DFT results

Task: estimate the DFT-r2SCAN result for Al₂Cr₃B₂ (#65) ((001) plane strained biaxially by +1%) (remark: not the ground state).
Answer: total magnetic moment per atom 0.54 μB/atom

Q: What does DFT-r2SCAN give for Y3Co2Si3 (Cmcm)?
A: The total magnetic moment per atom is 0.00 μB/atom.

Task: estimate the DFT-r2SCAN result for YHfN2 (R-3m).
Answer: total magnetic moment per atom 0.00 μB/atom

Task: estimate the r2SCAN+rVV10 result for CaNi3Al2 (P6/mmm).
Answer: total magnetic moment per atom 0.00 μB/atom

Task: estimate the r2SCAN+rVV10 result for ordered Ga₀.₈₇₅Al₀.₁₂₅As (#216).
Answer: total magnetic moment per atom 0.00 μB/atom

Q: What does DFT-r2SCAN give for HfOs (Cmcm)?
A: The total magnetic moment per atom is 0.00 μB/atom.

Q: What does r2SCAN+U+rVV10 give for WV₂O₆ (#136)?
A: The total magnetic moment per atom is 0.00 μB/atom.

Q: What does r2SCAN+U give for Ca2TiMoO6 (P-1)?
A: The total magnetic moment per atom is 0.00 μB/atom.

Q: What does r2SCAN+U give for CrSc₃O₆ (#148)?
A: The total magnetic moment per atom is 0.30 μB/atom.

Q: What does DFT-r2SCAN give for Nb₃SbH (#131)?
A: The total magnetic moment per atom is 0.00 μB/atom.

Q: What does DFT (LDA) give for MnB (Cmcm) (+3% biaxial strain in the (001) plane)?
A: The total magnetic moment per atom is 0.78 μB/atom.
Experimentally, unstrained MnB (Cmcm) has a saturation moment per atom of 0.77 μB (10 K, vibrating-sample magnetometry).

Task: estimate the r2SCAN+rVV10 result for Mg₆SbAsN₂ (#123).
Answer: total magnetic moment per atom 0.00 μB/atom

Q: What does HSE06+D3 give for CdSiSb₂ (#122)?
A: The total magnetic moment per atom is 0.00 μB/atom.

Q: What does DFT-r2SCAN give for Fe3InAl2 (P4/mmm)?
A: The total magnetic moment per atom is 0.86 μB/atom.

Q: What does DFT-r2SCAN give for UMg₂Li₃S₆ (#12)?
A: The total magnetic moment per atom is 0.00 μB/atom.

Task: estimate the r2SCAN+D4 result for Zr₄CN₂Cl₂ (#164).
Answer: total magnetic moment per atom 0.00 μB/atom